DFT results

Calculations on Pd2CuAgSn8 in I4/mmm with HSE06 hybrid DFT yield a bulk modulus of 75 GPa.
Calculations on Ti4CoGa3 in P4/mmm with r2SCAN meta-GGA yield a bulk modulus of 130 GPa.
Calculations on RuIrNiAl3 in P3m1 with DFT (PBEsol) yield a bulk modulus of 212 GPa.
With HSE06 hybrid DFT, we obtain for MgYZn2Al in I-4m2 a bulk modulus of 68 GPa.
As measured, AgCrSe2 (R3m) has a bulk modulus of 57.8 GPa (roughly, at room temperature, from ultrasonic speeds of sound). Calculations on silver chromium diselenide in R-3m with r2SCAN meta-GGA yield a bulk modulus of 76 GPa.
Calculations on NiV3(PO4)6 in P1 with r2SCAN+U yield a bulk modulus of 63 GPa.
With DFT (PBEsol), we obtain for La6In2O in Fm-3m a bulk modulus of 44 GPa.
Calculations on SrVSi2O7 in Cmcm with r2SCAN+U yield a bulk modulus of 102 GPa.
Calculations on AgZn2GaS4 in Pmn21 with r2SCAN meta-GGA yield a bulk modulus of 73 GPa.
Calculations on Ta2V3W in R-3m with r2SCAN meta-GGA yield a bulk modulus of 231 GPa.
Calculations on HgZn2O3 in Fdd2 with DFT (PBEsol) yield a bulk modulus of 123 GPa.
With r2SCAN meta-GGA, we obtain for Sc2Pt3Al5 in Cmc21 a bulk modulus of 133 GPa.